With DFT (r2SCAN), we obtain for zircon-type LuPO4 (I41/amd) a ΔH<sub>f</sub> of -3.27 eV per atom. When it is measured, the formation enthalpy is -1956 kJ/mol (powder, 298.15 K, oxide-melt solution calorimetry).

With DFT (r2SCAN), we obtain for PdPt14Ge (Cmmm) a ΔH<sub>f</sub> of -0.06 eV per atom.

With hybrid DFT (HSE06), we obtain for Al<sub>6</sub>Cu<sub>3</sub>Pt (P3m1) (remark: doubtful: it includes the strain energy of another functional's geometry) a ΔH<sub>f</sub> of -0.43 eV per atom.

Calculations on ZrNpCe<sub>2</sub>N<sub>4</sub> (P2/m) with DFT (r2SCAN) yield a ΔH<sub>f</sub> of -1.75 eV per atom.